First-principles data

Formula  Symmetry  Case  Theory  Atomic volume [Å³ per atom]  measured
Sr4GaNbO8  P21/c  -  DFT (r2SCAN)  15  -
Pd5Pt6In  Immm  -  DFT (r2SCAN)  15  -
Ag3(HSeO4)(SeO4)  Cc  -  DFT (r2SCAN)  13  -
MnCaSiO4  Pnma  random substitutional alloy  r2SCAN+U  13  -
PbGe5  Imm2  -  DFT (r2SCAN)  26  -
(SF6)7(PF6)  Im-3m  -  rev-vdW-DF2  14  -
BaZr2F11  Ibam  -  DFT (r2SCAN)  18  -
tetragonal potassium chromium trifluoride  -  -  r2SCAN+U  15  volume 14.69 Å³/atom (diffraction)
MoRh6Ga  P4/mmm  +2.4% uniaxial strain parallel to [100]  SevenNet-0 (machine-learned potential)  15  -
RhIn2  Fm-3m  -  DFT (PBEsol)  21  -
Ir (iridium)  P63/mmc  -  r2SCAN+SOC  14  Ir (Fm-3m): volume 14.15 Å³/atom (diffraction)
Ca2SnSe4  Cmmm  -  r2SCAN+rVV10  28  -
Cu2Au4O3  C2  -  DFT (r2SCAN)  13  -
Nb2VO7  Pnna  -  r2SCAN+U+rVV10  11  -
HfNi2Si2  I4/mmm  +1.5% uniaxial strain parallel to [100]  DFT (PBEsol)  13  -
CaPtAs2O8  C2/m  -  SevenNet-l3i5+D3(BJ) (machine-learned potential)  13  -
Mn  R-3m  at 15 GPa  r2SCAN-L  10  Mn (I-43m) at ambient pressure: volume 12.20 Å³/atom (diffraction)
V2Sn  I4/mmm  -  r2SCAN+SOC  16  -
scheelite-type yttrium orthovanadate  -  (100) plane strained biaxially by +1.2%  DFT (PBEsol)  12  unstrained YVO4 (I41/amd): volume 13.28 Å³/atom (diffraction)
anti-rutile dititanium nitride  -  -  DFT (r2SCAN)  12  volume 12.37 Å³/atom (diffraction)
BaGaAlSe4  P4/nbm  -  r2SCAN+rVV10  29  -
LaAg4Zn  Cmmm  -  hybrid DFT (HSE06)  21  -
Cs4Hg3F10  I4/mmm  -  DFT (r2SCAN)  20  -
Cs2PaI5Cl  I4mm  -  r2SCAN+rVV10  45  -
ordered InAs0.25P0.75  P-43m  -  r2SCAN+rVV10  26  -
PtAu3Al8  Pm-3m  -  hybrid DFT (HSE06)  18  -
Ca3MoO6  P21/c  -  DFT (r2SCAN)  13  -
Zn2Al  Immm  -  OFR2  15  -
L12 TiNi3  Pm-3m  -  PET-OMat-S (machine-learned potential)  12  TiNi3 (P63/mmc): volume 11.67 Å³/atom (diffraction)
CaLa2MgFe  P4/mmm  -  DFT (r2SCAN)  31  -
Li10N3At  P-6m2  -  DFT (r2SCAN)  14  -
SnMoN2  P-3m1  -  r2SCAN+rVV10  13  -